compound	space group	system	experiment	functional	remark	result
Hg3Bi2I2	P-1	-	-	r2SCAN+D4	-	density of states within about 0.2 eV of the Fermi energy 0.054 states/eV per atom
GaCo$_3$Hf$_3$	No. 63	neutral hafnium-on-gallium antisite defect, supercell size: 42 atoms	-	r2SCAN	-	average outward displacement of the defect's nearest neighbors 0.027 Å; max. displacement of host atoms 0.076 Å
Co$_3$Si$_4$	No. 62	-	-	r2SCAN	-	imaginary part of the interband dielectric function at 3 eV 14; imaginary part of the interband dielectric function at 5 eV 15
SnIn$_3$I$_5$	No. 14	-	-	r2SCAN+rVV10	-	E$_{hull}$ 8 meV atom⁻¹; E$_{coh}$ 2.59 eV per atom; density 5.42 g/cm^3; formation energy with SOC -0.497 eV per atom
NiCoZn$_2$Cr$_2$	No. 38	-	-	LDA	-	computed band-gap energy 0.0 eV
Mg2NiAu	P4/mmm	-	-	r2SCAN	-	per-atom electron population of the occupied Ni(3d) states 9.1; nickel 3d band centre (filled states only, Fermi level at zero) -1.64 eV; per-atom electron population of the occupied Au(5d) states 9.8; gold 5d band centre (filled states only, Fermi level at zero) -5.15 eV
AlCdSbTe	No. 160	aluminum-on-cadmium antisite defect	-	r2SCAN+rVV10 with HSE06 band edges	-	(+1/0) defect level above the top of the valence band 1.76 eV; (+1/0) defect level below the bottom of the conduction band 0.01 eV
Sc$_2$LaO$_4$	No. 63	(130) slab	-	r2SCAN+rVV10	-	surface formation energy 1.2 J/m²
β-CaB$_4$O$_7$	-	-	-	r2SCAN	-	compression modulus 144 GPa
ZnSrBaF$_6$	No. 44	-	-	r2SCAN	without LO-TO splitting	highest-frequency Γ mode without LO–TO splitting 392 cm-1
CrLi$_2$Cl$_4$	No. 15	-	-	r2SCAN+U	-	vibrational Helmholtz energy A$_{vib}$ at 50 K 36 meV atom⁻¹; vibrational Helmholtz energy A$_{vib}$ at 100 K 32 meV atom⁻¹; vibrational Helmholtz energy A$_{vib}$ at 200 K 16 meV atom⁻¹; vibrational Helmholtz energy A$_{vib}$ at 298 K -12 meV atom⁻¹; vibrational Helmholtz energy A$_{vib}$ at 600 K -137 meV atom⁻¹; vibrational Helmholtz energy A$_{vib}$ at 1000 K -362 meV atom⁻¹
Ga2S3	Imm2	-0.5% biaxial strain in the (001) plane	unstrained Ga2S3 (Cc): band gap = 3.2 eV	evGW0@r2SCAN	-	computed smallest valence-to-conduction band gap at the same k-point 3.371 eV
calcite-type VBO3	R-3c	-	-	spin-polarised G₀W₀@HSE06 (with r2SCAN+U's spin-orbit coupling added)	-	conduction-band-edge exchange splitting ΔE$_{ex}$ (G₀W₀/HSE06 + SOC) 1.24 eV; HSE06+G0W0 band gap with spin-orbit coupling 3.60 eV; HSE06+G0W0+SOC energy of the lowest empty d level relative to the conduction band minimum 0.00 eV
AuLiPd$_6$Pt$_4$	No. 139	-	-	PBEsol	-	cell parameter a 3.882 Å; c lattice constant 23.39 Å; density 15.29 g/cm^3; average nearest-neighbor distance ⟨d$_{NN}$⟩ 2.743 Å
In$_3$Pd$_4$Hf$_2$	No. 164	-	-	r2SCAN	-	absorptive part ε$_2$ of the interband dielectric function averaged from 800 to 2500 nm 33
Sr$_3$SF$_3$	No. 148	-	-	r2SCAN	-	interstitial electron count per f.u. 0.46
Ru$_6$MnNb$_5$	No. 71	-	-	r2SCAN	-	shortest Nb–Ru distance 2.66 Å; shortest Mn–Ru distance 2.69 Å
CuBSe2	Pna21	interstitial B	-	r2SCAN with HSE06 band edges	further charges may be stable	(+3/+1) defect level below the bottom of the conduction band 2.56 eV; (+1/−1) defect level below the bottom of the conduction band 1.92 eV; (−1/−2) defect level below the bottom of the conduction band 0.02 eV
Al$_2$CuAgO$_4$	No. 187	+1% biaxial strain in (0001), no Poisson relaxation	-	PET-OMAD-S (machine-learned potential)	-	E$_{strain}$ 2.391 meV atom⁻¹; direction-averaged in-plane stress σ$_{ip}$ (positive for tension) 3.580 GPa
monoclinic AgK$_2$F$_4$	-	-	AgK2F4 (Cmce): volume = 17.95 Å³/atom (200 K, diffraction)	r2SCAN	-	V/N 17 Å³ per atom
amorphous B$_{18}$Ni$_{80}$Si$_2$ alloy	-	-	-	r2SCAN	a learned potential made the glass	density 8.41 g/cm^3
FeRh7	I4/mmm	-	-	PET-OMat-S (machine-learned potential)	-	polycrystalline shear modulus in the Voigt-Reuss-Hill approximation 148.9 GPa; Young's modulus E in the Hill approximation 357.3 GPa; C$_{11}$ 337.6 GPa; C$_{12}$ 129.7 GPa; C$_{13}$ 128.0 GPa; C$_{33}$ 341.8 GPa
SnVO4	Cmmm	-	-	r2SCAN	the magnetic order is undecided	magnetic moment per atom 0.2 μ_B/atom
MoLiO$_3$	No. 161	-	-	r2SCAN	-	compression modulus 142 GPa
GaCa$_2$Si$_3$	No. 69	-	-	r2SCAN	-	plasma energy 4.62 eV; root-mean-square Fermi velocity 6.38 ×10⁵ m/s; product of electrical resistivity ρ and carrier mean free path λ 15.6 ×10⁻¹⁶ Ω m²; minimum plasma energy ħω_p 3.11 eV; maximum plasma energy ħω_p 5.23 eV; ρ$_{0λ}$ along the best axis 12.6 ×10⁻¹⁶ Ω m²
Zn$_5$Au$_2$Ti$_4$	No. 10	-	-	r2SCAN	-	DOS(E$_F$) 0.58 per eV per atom
Bi$_2$RhZr$_4$	No. 140	-	-	r2SCAN	-	V/N 24 Å³ per atom
Zn$_4$P$_6$N$_{12}$Se	No. 217	(211) slab, top layer half a plane of N, then N	-	r2SCAN	-	E$_{vac}$ − E$_F$ 6.0 eV
Pt$_2$Sr$_2$Ge	No. 43	-	-	r2SCAN	-	unscreened Drude ħω_p 2.35 eV; smallest eigenvalue of the unscreened plasma frequency tensor 1.41 eV; lowest bulk plasmon energy 11.71 eV; plasmonic figure of merit −ε′/ε″ at 633 nm 0.23; α$_s$ (opaque sample) 47 %; luminous transmittance T$_{lum}$ for a 10 nm thin film 36 %
monoclinic SrNb$_2$O$_6$(010)/cubic GaSb(110) stack	-	-	-	r2SCAN+rVV10	-	ideal work of separation (W$_{sep}$) 0.40 J/m²; minimum interfacial distance 1.97 Å; interface dipole barrier -0.65 eV
MgO	No. 166	-	MgO (Fm-3m): Debye temperature = 946 K (limit as T approaches 0 K); MgO (NaCl type, Fm-3m): zone-centre LO phonon = 718 cm⁻¹	r2SCAN	-	phonon cutoff frequency 721 cm-1; ω$_{LO}$,max at Γ 721 cm-1; first moment of the normalized phonon density of states 396 cm-1; Θ$_D$ from the first moment of the phonon DOS 759 K; largest phonon DOS gap 0 cm-1; ZPVE 73.6 meV atom⁻¹
InMgBa	No. 12	-	-	r2SCAN	-	magnitude of the Mg quadrupole coupling constant 1.90 MHz; Mg NQR frequency ν$_{NQR}$ (highest line) 0.509 MHz; EFG tensor eigenvalue V$_{zz}$ for In 4.13 ×10²¹ V/m²; η of the EFG at In 0.39; magnitude of the In quadrupole coupling constant 77.1 MHz; In NQR frequency ν$_{NQR}$ (highest line) 12.7 MHz